Computed values

Ba3SrSb2O9 (space group P-3m1); r²SCAN; formation energy: -2.52 eV/atom
Ga2I3 (space group P21/c); r2SCAN+rVV10; electrons per atom (filled shells, Ga 4s): 1.6; band centre from the valence band top (filled shells, Ga 4s): -4.37 eV; electrons per atom (filled shells, Ga 4p): 1.4; electrons per atom (filled shells, I 5p): 5.1; band centre from the valence band top (filled shells, I 5p): -2.00 eV
C11H13BrN2O2 (space group P21); r2SCAN+rVV10; volume: 9.7 Å³/atom
GdCr2Al20 (space group Fd-3m), Mössbauer signal from 155Gd nuclei; r²SCAN; isomer shift against a source in SmPd3 (Gd): 0.55 mm/s; quadrupole coupling (Gd): 0.00 mm/s
SmZrF7 (space group P21), at 300 K; r²SCAN; frequency below which heat is carried in 100 nm grains (50%): 61 cm-1; frequency below which heat is carried in 100 nm grains (90%): 211 cm-1
AgCu5 (space group P4/mmm); r²SCAN; resistivity at 300 K: 2.2 μΩ cm
Rh3Cu6InSn2 (space group C2/m); HISS; density of states within about 0.4 eV of the Fermi level: 0.317 states/eV per atom; energy of mixing from RhCu2In and RhCu2Sn in the P4/mmm structure: -5.018 meV/atom
LaCuP (space group I41md); PBEsol; volume: 19.3 Å³/atom
Rb3MgCd2Cl9 (space group P-3m1); HSE06; calculated least direct gap: 4.17 eV; calculated band gap with spin-orbit coupling: 4.11 eV
C8H4ClNO2 (space group Pna21); r2SCAN+rVV10 shifted to the HSE06 gap; calculated onset above band gap: 0.01 eV; onset of direct absorption at 10 per μm: 3.72 eV; direct absorption at 589 nm: 0.00 per μm; efficiency of an ideal solar cell 0.5 μm thick by direct absorption: 9.6 %
Na2SeO4 (space group Fddd); r2SCAN shifted to the HSE06 gap; refractive index at long wavelengths: 1.60; electronic permittivity: 2.54; refractive index at 589 nm: 1.61; birefringence at long wavelengths: 0.035; birefringence at 589 nm: 0.037; Abbe number: 55 [measured: refractive index = 1.534 (powder, at 589 nm, greatest principal value, grain immersion)]
NaTiO(AsO4) (space group P21/c); r²SCAN; nearest neighbours (As–O): 1.69 Å; nearest neighbours (Ti–O): 1.74 Å; nearest neighbours (Na–O): 2.29 Å
RbYIn2F6 (space group R3), at 3 GPa; PET-OMat-S (machine-learned potential); lowest optical phonon at the zone centre (negative if imaginary): 31.20 cm⁻¹
Ga(010)/PtSi(011) interface; r2SCAN+rVV10 (remark: this method failed its lab check); work of separation: 1.93 J/m²; work of adhesion (at most twice the metal's surface energy): 1.93 J/m²
Sc6PSe2S3 (space group C2/m); r²SCAN; calculated band gap: 0.00 eV
RbAgO (space group I4/mmm); r²SCAN; volume: 24.4 Å³/atom [measured: volume = 23.74 Å³/atom (diffraction)]
KTl3Cl4 (space group Im-3m); r2SCAN+rVV10; density: 6.09 g/cm³; energy above competing phases: 9 meV/atom; cohesive energy: 3.13 eV/atom
CrCo3Sb4 (space group P-3m1), 120° spin-spiral state; r²SCAN; magnetic moment: 0.00 μB/atom
Nb3Ag2 (space group I4/mmm); PBEsol; bulk modulus: 164 GPa
In2GaAs3 (space group I-4m2); r2SCAN with spin–orbit coupling (remark: The undoped crystal's own electrons and holes change the coefficient by 10 μV/K or more up to 10¹⁹ per cm³ at 600 K and up to 10¹⁹ at 900 K, and the second set's often at heavier doping and lower temperature too. Those values, of which some even have their sign reversed, hang on the gap, and on giving electrons and holes the same relaxation time. r2SCAN usually makes a gap too narrow. HSE06 gives these bands a gap of 0.49 eV); undoped conductivity over relaxation time (600 K): 0.34 ×10¹⁸ per Ω m s; undoped conductivity over relaxation time (900 K): 1.0 ×10¹⁸ per Ω m s
NiAl2Si (space group Pnma); r²SCAN; resistivity times mean free path along worst axis: 20.6 ×10⁻¹⁶ Ω m²
KCdPO4 (space group Cmcm); HSE06; calculated band gap: 4.37 eV
Mg2VO4 (space group I41/amd); r2SCAN+U; mean linear thermal expansion at 300 K: 6.9 ppm/K; mean linear thermal expansion from 300 to 1000 K: 8.9 ppm/K; fully quasi harmonic thermal expansion at 300 K: 7.1 ppm/K; mean Gruneisen parameter at 300 K: 1.16; thermal pressure at 300 K: 3.4 MPa/K; zero point swelling: 0.93 % of volume
AlInN2(110) [wurtzite (10-10)]/ZnGa2S4(100) heterostructure, coincidence cell 2; r2SCAN+rVV10 with HSE06 band edges; valence offset (film less substrate): 1.31 eV; conduction offset (film less substrate): 0.250 eV